L21 MnCo₂Ge; SevenNet-l3i5 (machine-learned potential); formation energy from the elements -0.28 eV per atom; vs lab value: formation enthalpy -126.4 kJ/mol (powder, 298 K, high-temperature direct synthesis calorimetry)
C₈H₂₂N₈NiO₁₀ [P-1]; r2SCAN+rVV10; formation energy from the elements -0.62 eV per atom
CaIr6Ge3Si [P-6m2]; r2SCAN; formation energy from the elements -0.58 eV per atom
CsRbHg₃Sn₂S₈ [P1]; MACE-MPA-0 (machine-learned potential) (remark: doubtful: it relaxed to a cell whose proportions differ from the given one's by over 8%); formation energy from the elements -0.53 eV per atom
Cs₂LiInF₆ [P-3m1]; PBEsol; formation energy from the elements -2.74 eV per atom
CsAsF₄ [P2₁]; r2SCAN; formation energy from the elements -2.58 eV per atom
Rh₂Pt₃ [R-3m]; PBEsol; formation energy from the elements -0.01 eV per atom
FeP₄ [C222₁]; BLYP; formation energy from the elements -0.22 eV per atom
Cs₂SnP₂Se₆ [P2₁/c]; SCAN; formation energy from the elements -0.69 eV per atom
Ba₂CaTaO₆ [C2/m]; r2SCAN; formation energy from the elements -3.06 eV per atom
MgNi₆Sn [P-6m2]; r2SCAN; formation energy from the elements -0.08 eV per atom
Fe₃Pt₂Ni₅ [P4/mmm]; r2SCAN; formation energy from the elements -0.08 eV per atom
Th₂HfO₆ [P2₁/c]; r2SCAN; formation energy from the elements -4.03 eV per atom
ScPo [P6₃/mmc]; PBEsol; formation energy from the elements -0.86 eV per atom
Mg4La6GaSn [Cmmm], 2 + 2 superlattice; PBEsol; formation energy from the elements -0.30 eV per atom
orthorhombic EuMnO₃; r2SCAN+D4; formation energy from the elements -2.81 eV per atom
NaNbO₃ [Pna2₁]; r2SCAN; formation energy from the elements -2.74 eV per atom; vs lab value: NaNbO3 (Pbcm): formation enthalpy -1315.9 kJ/mol, or -2.7277 eV/atom (298 K)
Ga₈TeSe₄S₃ [P3m1]; PBEsol+D3 (remark: doubtful: it includes the strain energy of another functional's geometry); formation energy from the elements -0.56 eV per atom
SrRhIrB₂ [I-4m2]; r2SCAN; formation energy from the elements -0.64 eV per atom
C₁₃H₁₀N₄S₅ [C2]; rVV10; formation energy from the elements 0.06 eV per atom
GaBF₄ [I-42m]; r2SCAN; formation energy from the elements -2.62 eV per atom
Sc2Rh4Pt2B [I4/mmm]; r2SCAN; formation energy from the elements -0.93 eV per atom
PdWO4 [Cmmm]; r2SCANh; formation energy from the elements -1.52 eV per atom
Rb₂UI₄F₂ [C2/m]; r2SCAN+U; formation energy from the elements -2.16 eV per atom
Cs₂TiSb₂ [Ibam]; r2SCAN+rVV10; formation energy from the elements -0.61 eV per atom
LaPtP [P-6m2]; RPA@r2SCAN; formation energy from the elements -1.41 eV per atom
rhombohedral perovskite CsGeBr₃; BLYP (remark: it relaxed far from the starting structure); formation energy from the elements -1.19 eV per atom
Sc₅PtAu₄ [P4/mmm]; LAK (remark: doubtful: it includes the strain energy of another functional's geometry); formation energy from the elements -0.88 eV per atom
LiPaBr₄ [C2/m]; r2SCAN+rVV10; formation energy from the elements -1.61 eV per atom
ZrCoGe₂ [P4/nmm]; r2SCAN; formation energy from the elements -0.50 eV per atom
Ba₂PdI₂ [P-3m1]; r2SCAN+rVV10; formation energy from the elements -1.30 eV per atom
Mg₃Ni₄In₂ [P-3m1]; r2SCAN; formation energy from the elements -0.15 eV per atom